DFT (r2SCAN) run on reidite (zirconium silicate) (space group I4_1/a, no. 88) finished: static k value = 14.9 [expt.: ZrSiO4 (tetragonal, I41/amd): static permittivity 12]
hybrid DFT (HSE06) run on Mg2Ir3Zn3 (space group Amm2), (010) surface, 5.9 Å film finished: N(E) within ~0.2 eV of E_F = 0.454 states/eV per atom
DFT (PBEsol) run on B3N2P (space group Imm2, no. 44), +1.2% biaxial strain in the (100) plane finished: softest optical mode frequency at q = 0 (negative if unstable) = 360.6 cm⁻¹
DFT (r2SCAN) run on PtCu2.25Fe0.75 (space group Pm-3m, no. 221), disordered solid solution finished: mean abs. μ_spin in Pt spheres = 0.20 μ_B, mean abs. μ_spin in Fe spheres = 3.23 μ_B, mean abs. μ_spin in Cu spheres = 0.05 μ_B
DFT (r2SCAN) run on Cs2BaP2O7 (space group P2_1/c, no. 14) finished: E_above_hull = 0.0 meV/atom, cohesive energy (E_coh) = 5.21 eV/atom, crystal density = 4.25 g cm⁻³
DFT (r2SCAN) run on cadmium silicon phosphide chalcopyrite finished: softest optical mode frequency at q = 0 (negative if unstable) = 69.38 cm⁻¹, orientation-averaged phonon thermal conductivity at 300 K = 13.30 W m⁻¹ K⁻¹, lattice thermal conductivity perpendicular to the c axis at 300 K = 13.44 W m⁻¹ K⁻¹, direction-averaged lattice contribution to the thermal conductivity at 300 K with every element isotopically pure = 13.72 W m⁻¹ K⁻¹ [expt.: thermal conductivity 13.6 W/(m K) (295 K), thermal conductivity 13.6 W/(m K) (chalcopyrite, single crystal)]
DSH run on chlorine (space group Cmce, no. 64), +2.25% uniaxial strain along [100], other dimensions held finished: theoretical lowest direct bandgap = 6.641 eV
DFT (PBEsol) run on La2Pd2Sn (space group P4/mbm, no. 127) finished: elastic tensor component C33 = 114.5 GPa, elastic tensor component C44 = 38.08 GPa, Hill-averaged Poisson ratio = 0.337, isotropic aggregate V_P = 3.838 km/s, polycrystalline transverse sound velocity = 1.902 km/s, Debye temperature from elastic constants = 220.9 K
r2SCAN+rVV10 run on TlAsP2Se6 (space group P2_1, no. 4) finished: cell volume per atom = 26.7 Å³/atom
r2SCAN with spin–orbit coupling run on Cs2IBr7 (space group I4/mmm, no. 139) finished: spin-splitting energy ΔE (VB) = 0.00 meV, VB spin-splitting coefficient α = 0.00 eV Å, conduction-band spin splitting = 0.00 meV, coefficient α of the linear-in-k spin splitting in the conduction band = 0.00 eV Å
DFT (r2SCAN) run on Sr3Al2Sn3 (space group Cmcm, no. 63) finished: solar absorptance of an opaque sample = 51 %, luminous transmittance of a 10 nm thick film = 21 %, width of the photon-energy range with hyperbolic dispersion = 0.00 eV, mean imaginary dielectric constant ε₂ due to interband transitions at wavelengths of 800 to 2500 nm = 22
DFT (r2SCAN) run on Nb5Si3 (space group I4/mcm), (211) surface finished: work function Φ = 4.25 eV
DFT (r2SCAN) run on TiTa3N6 (space group C2/m, no. 12) finished: cell volume per atom = 11.9 Å³/atom
r2SCAN+rVV10 run on bixbyite Dy2O3 (110) deposited on cubic CdSe (110) finished: ideal work of separation = 0.68 J m-2, shortest interatomic distance across the interface = 2.20 Å, interface dipole potential = -1.43 eV
r2SCAN+rVV10 run on ScPSe2S2 (space group P-1, no. 2) finished: effective electron mass at 11° to the a direction = 0.67 m0, conduction-band effective mass 12° off the ac-plane normal = 0.90 m0, effective electron mass at 9° to the ab-plane normal = 5.7 m0
DFT (r2SCAN) run on TaMo2N5 (space group Pca21) finished: net spin moment = 0.00 Bohr magnetons per atom
DFT (PBEsol) run on TaRhAu (space group I4mm), -1.2% biaxial strain in the (001) plane finished: cell volume per atom = 15.8 Å³/atom
r2SCAN with spin–orbit coupling run on palmierite-type Ba3Nb2O8, free holes finished: Seebeck coefficient S at T = 900 K and doping concentration 1e+18 cm⁻³ = 859 uV/K, Seebeck coefficient S at T = 900 K and doping concentration 1e+19 cm⁻³ = 661 uV/K, Seebeck coefficient S at T = 900 K and doping concentration 1e+20 cm⁻³ = 462 uV/K, Seebeck coefficient S at T = 900 K and doping concentration 1e+21 cm⁻³ = 264 uV/K
DFT (r2SCAN) run on YMnGa (space group Pnma, no. 62) finished: electric field gradient V_zz at Y = -2.64 ×10²¹ V/m², Y-site field-gradient asymmetry parameter = 0.96, electric field gradient V_zz at Mn = 1.58 ×10²¹ V/m², Mn-site field-gradient asymmetry parameter = 0.29, Mn quadrupolar coupling magnitude = 12.6 MHz, highest nuclear quadrupole resonance frequency of manganese = 3.72 MHz
r2SCAN+rVV10 with HSE06 band edges run on C12H16CaK2N12O16 (space group C2/m), Li on Ca's site (remark: further charges may be stable) finished: E_ZPL (electron capture, initial charge 0) = 3.95 eV, lattice relaxation energy for electron capture by the 0 charge state = 2.09 eV, average phonon energy for electron capture in charge state 0 = 128 meV, classical barrier for electron capture by multiphonon emission at a center of charge 0 = 0.41 eV, PL band maximum ħω_max for radiative capture of a CBM electron in charge state 0 = 1.86 eV, emission linewidth at 300 K for electron capture by the 0 charge state = 1.23 eV
r2SCAN+U run on CaMn3O(PO4)3 (space group P2_1/m, no. 11) finished: width of the fully spin-polarized energy window below the VBM = 0.76 eV, width of the fully spin-polarized energy window above the CBM = 2.43 eV
r2SCAN+rVV10 run on GdBiI6 (space group C2, no. 5) finished: theoretical min. direct gap = 2.59 eV, theoretical band gap with SOC = 2.00 eV
hybrid DFT (HSE06) run on K6RaBr8 (space group Fm-3m) finished: theoretical E_g = 5.63 eV
DFT (r2SCAN) run on Mg2Pd2Al3 (space group C2/m, no. 12) finished: elastic tensor component C46 = 2.8 GPa